Task: estimate the DFT-r2SCAN result for monoclinic VP$_2$ (No. 12).
Answer: atomic volume 13.6 Å^3/atom

Task: estimate the PET-OMAD-S (machine-learned potential) result for antiperovskite AlSc$_3$C (No. 221) (remark: without LO-TO splitting).
Answer: maximum zone-center phonon frequency (no LO-TO splitting) 450 cm-1

Task: estimate the DFT-r2SCAN result for hexagonal Ti$_8$Sb (No. 194).
Answer: net spin moment 0.00 μ_B/atom

Q: What does DFT-PBEsol give for hexagonal ZrNb$_2$C (No. 194)?
A: The D(E) averaged from about 0.2 eV below to about 0.2 eV above E$_F$ is 1.010 states/eV per atom.

Task: estimate the time-dependent LDA result for RhIrBeB2 (P4/nmm).
Answer: TDDFT principal electron energy-loss peak position 27.3 eV

Task: estimate the r2SCAN+rVV10 result for (CNCl)4(C2Cl6) (P-1).
Answer: net spin moment 0.00 μ_B/atom

Task: estimate the DFT-PBEsol result for TaPt2Al (P4/mmm).
Answer: C$_{13}$ 220.5 GPa, C$_{33}$ 273.7 GPa, C$_{44}$ 131.5 GPa, direction-averaged ω$_p$ 5.828 eV, ħω_p,ab 5.983 eV and c-axis unscreened plasma energy 5.505 eV

Task: estimate the DFT-PBEsol result for tetragonal IrWTa$_2$ (No. 123).
Answer: mass density 18.89 g/cm^3, mean distance to the closest neighbouring atom 2.760 Å, unit-cell edge length a 3.224 Å, c-axis lattice parameter 6.242 Å and average Ir-site bond length (8 nearest neighbors) 2.769 Å

Task: estimate the HSE06@PBE result for vacancy-ordered double perovskite Cs$_2$TeI$_6$ (+1.6% biaxial strain in the (001) plane).
Answer: computed band gap 1.73 eV
In the lab, unstrained Cs2TeI6 (Fm-3m) shows an optical gap of 1.52 eV (optical).

Q: What does r2SCAN+U give for cubic OsCrBa$_2$O$_6$ (No. 225)?
A: The mass density is 8.00 g/cm^3.

Task: estimate the DFT-r2SCAN result for Ge replacing Sb in trigonal Bi$_2$SbSe$_3$ (No. 164) (1 in 4).
Answer: energy of substitution 0.04 eV

Task: estimate the DFT-r2SCAN result for tetragonal MgNaPO$_4$ (No. 82).
Answer: atomic volume 13.8 Å^3/atom
When MgNaPO4 (P212121) is measured, the volume is 10.93 Å³/atom (293 K, diffraction).

Task: estimate the GFN1-xTB (tight binding) result for CuAu-I AlGaAs$_2$ (+1.6% uniaxial strain along [001], other dimensions held).
Answer: energy difference ΔE with respect to the unstrained lattice 1.546 meV atom⁻¹ and tension-positive uniaxial stress 1.338 GPa

Q: What does r2SCAN+rVV10 give for monoclinic MgSe$_2$I (No. 3)?
A: The mass density is 4.40 g/cm^3, the ΔE vs. competing phases is 93 meV atom⁻¹ and the cohesive energy E$_c$ is 2.91 eV atom⁻¹.

Task: estimate the DFT-HSE06 result for KCaBi (F-43m).
Answer: computed E$_g$^dir 1.57 eV

Q: What does r2SCAN, of the electrons alone give for orthorhombic FeSiSe (No. 31)?
A: The real part of the refractive index is 4.551 and the double refraction is 0.427.